Simulation summary

[GGA-PBEsol] tetragonal lithium metaborate: a-axis lattice constant = 4.188 Å, lattice parameter c = 6.537 Å, D_calc = 2.882 g/cm³, nearest-neighbor distance averaged over all atoms = 1.602 Å, minimum first-shell distance around O = 1.486 Å, largest O–ligand distance in the first coordination shell = 1.486 Å [experimental value: a = 4.196, c = 6.511 Å (X-ray diffraction); LiBO2 (P21/c): density 2.18 g/cm³]